Crystal, Space group, Functional, Result, observed
ordered Ba0.625Sr0.375, Pmm2, r2SCAN, Js 0.003 T, -
Ba2LaIrO6, C2/m, r2SCAN, Js 0.15 T; degree of spin polarisation at the Fermi energy -100 %, -
NpAm2O6, P-3m1, r2SCAN, Js 1.29 T; degree of spin polarisation at the Fermi energy 100 %, -
V4Si2N, Pbam, r2SCAN, Js 0.034 T; degree of spin polarisation at the Fermi energy 6 %, -
GdFe6Ga6, Immm, r2SCAN, Js 0.38 T; degree of spin polarisation at the Fermi energy 45 %, "Gd0.076923Fe0.461538Ga0.461538 (alloy, Immm): saturation moment per atom 0.34 μB (5 K, SQUID)"
CeVAsO, P4/nmm, r2SCAN, Js 0.006 T; degree of spin polarisation at the Fermi energy -11 %, -
Cs3VOF5, I4mm, r²SCAN+U, Js 0.056 T, -
Nb3Mo2Fe, Cmmm, r2SCAN, Js 0.16 T; degree of spin polarisation at the Fermi energy 6 %, -